Calculated properties

CsTl4Cl5 (R-3m) / HSE / theoretical bandgap energy 3.57 eV
Nb2Si (I4/mcm) / r²SCAN / mass density 7.27 g cm⁻³ / signed distance to the hull of all other phases (positive above) 25 meV/atom / E_coh 6.47 eV per atom / N(E_F) 0.60 per eV per atom
CoCuAl3 (P3m1) / r²SCAN / elastic constant C33 302.2 GPa / elastic constant C44 90.68 GPa / polarization-averaged intraband plasma energy 4.737 eV / basal-plane Drude plasma energy ħω_p 5.130 eV / c-axis Drude plasma frequency 3.831 eV / direction-averaged ρλ 15.65 10⁻¹⁶ Ω m²
Cu3Au-type NbIr3 / SCAN / cell volume per atom 14.3 Å^3/atom [experimental value: volume 14.75 Å³/atom (diffraction)]
Rb3SiF7 (P4/mbm) / r²SCAN / net magnetization 0.00 Bohr magnetons per atom
ScCr2Be6 (R-3m) / r²SCAN / mass density 3.47 g cm⁻³ / signed distance to the hull of all other phases (positive above) 77 meV/atom / E_coh 3.91 eV per atom / N(E_F) 0.09 per eV per atom
MgGaAl (Pnma) / GGA-PBE / heat of formation -0.10 eV per atom
Fe5O5(OH)3 (Cm) / r²SCAN / maximum atomic magnetic moment μ_max 3.70 μ_B / μ_0M 1.00 T / modulus of the electron spin polarization P(E_F) 100 % / energy of the lowest non-ferromagnetic order relative to the ferromagnetic state -145 meV per magnetic atom